First-principles data

MgAl₂Se₄ in #111 by r2SCAN+D3(BJ)-ATM → average high-frequency dielectric constant 4.980, n_avg (long-wavelength limit, mean over directions) 2.232, signed birefringence (nε − nω) -0.075
SrYCoO4 in I4mm by r2SCAN and r2SCAN+U (remark: signs depend on the cell's orientation) → linear electrooptic coefficient r13 (ionic term) 4.70 pm/V, linear electrooptic coefficient r51 (ionic term) 1.91 pm/V, linear electrooptic coefficient r33 (ionic term) -0.86 pm/V
BiICl4 in C2/c by r2SCAN+rVV10 → ionization potential (IP) of the isolated layer 7.23 eV, electron affinity of an isolated layer 4.50 eV, layer height h from lowest to highest nucleus 6.55 Å, bulk interlayer spacing 9.92 Å, shortest distance between atoms in adjacent layers 3.64 Å
Y₃SbAs₂ in #71 by r2SCAN+rVV10 → ρ × λ (worst axis) 87.3 ×10⁻¹⁶ Ω m²
PdIn₂F₆ in #225 by DFT-PBEsol → hole effective mass mh* harmonically averaged over directions 1.615 m0, polycrystalline shear modulus in the Voigt-Reuss-Hill approximation 4.97 GPa, E_Hill 13.85 GPa, c11 29.84 GPa, c12 17.14 GPa, c44 4.22 GPa
Sc₆Lu₂InS₃ in #12 by DFT-r2SCAN → formation energy -1.1 eV per atom
D019 Fe₃Sn in #194, +0.5% uniaxial strain along [1-100] by DFT-PBEsol → lowest q = 0 optical phonon frequency ν_opt (minus sign if imaginary) 107.9 cm^-1
CaAcGaO₄ in #107 by DFT-r2SCAN → lowest q = 0 optical phonon frequency ν_opt (minus sign if imaginary) 95.34 cm^-1, average high-frequency dielectric constant 4.052, n_avg (long-wavelength limit, mean over directions) 2.013, signed birefringence (nε − nω) 0.010
Sc₃PdO in #63 by DFT-r2SCAN → a-axis length 3.336 Å, unit-cell edge length b 11.58 Å, unit cell dimension c 8.559 Å
SrSbAsO6 in P312 by DFT-r2SCAN → Kurtz–Perry effective second-harmonic generation coefficient dKP 0.89 pm/V, maximum second-order NLO coefficient d for co-polarized fundamental and SH waves 1.29 pm/V, Miller δ 0.076 pm/V
Sr2Ag4InBi3 in P-4m2 by r2SCAN+rVV10 → ρ × λ (worst axis) 111 ×10⁻¹⁶ Ω m²
SrLa₂Se₄ in #63 by DFT-HSE06 → calculated minimum direct band gap 2.18 eV, calculated band gap with SOC 1.92 eV
CsAg₂CeCl₆ in #146 by DFT-HSE06 → calculated E_gap 3.8 eV
RhAsP in #14 by DFT-r2SCAN → V/N 16 Å3/atom
Ag₂Cd(CO₃)₂ in #148 by DFT-r2SCAN → average Ag Bader charge 0.71 e, average Cd Bader charge 1.45 e, average C Bader charge 2.35 e, average O Bader charge -1.26 e
BaCa₂Ge₂ in #11 by DFT-r2SCAN → ρ × λ (worst axis) 430 ×10⁻¹⁶ Ω m²
LiMg₂AlSe₄ in #82 by DFT-PBEsol → electron band mass 0.20 m0
Rh2O3(II)-type Fe2O3 in Pbcn, +1% uniaxial strain along [100] by DFT-r2SCAN → V/N 10 Å3/atom; vs experiment: unstrained Fe2O3 (R-3c): volume = 10.06 Å³/atom (diffraction)
SrPdAuGa₂ in #129 by DFT-r2SCAN → 4d-projected electron count per Pd site in the occupied bands 9.3, normalized first moment of the occupied Pd 4d projected density of states about EF -3.44 eV, 5d-projected electron count per Au site in the occupied bands 9.6, normalized first moment of the occupied Au 5d projected density of states about EF -4.96 eV, 4s-projected electron count per Ga site in the occupied bands 1.4, normalized first moment of the occupied Ga 4s projected density of states about EF -6.35 eV
CoSb3 in Im-3 by DFT-r2SCAN → largest phonon frequency in the Brillouin zone 282 cm^-1, highest Γ-point LO phonon wavenumber 282 cm^-1, ⟨ωph⟩ 161 cm^-1, Debye temperature θD from the average phonon frequency 309 K, width of the widest forbidden frequency range between phonon bands 42 cm^-1, zero-point vibrational energy 29.9 meV atom⁻¹; vs experiment: Debye temperature = 307 K (skutterudite)
Na₈Ga₂O₇ in #14, F_O, site 4e at 0.04 0.65 0.61, in the growth that favours it most by r2SCAN with HSE06 band edges (remark: further charges may be stable) → defect formation energy at mid-gap -0.04 eV
EuSi₆ in #63 by DFT-r2SCAN → ρ × λ (worst axis) 48.7 ×10⁻¹⁶ Ω m², degree of spin polarization of the current -7 %
Pu₂Br₂F₃ in #12 by DFT-r2SCAN → size of the spin moment per plutonium atom with spin-orbit interaction included 4.62 μB
C₉H₁₀N₄O₂S in #2 by r2SCAN+rVV10 → average Bader volume of C 7.9 Å3, average Bader volume of H 5.2 Å3, average Bader volume of O 16.3 Å3, average Bader volume of N 15.9 Å3, average Bader volume of S 24.4 Å3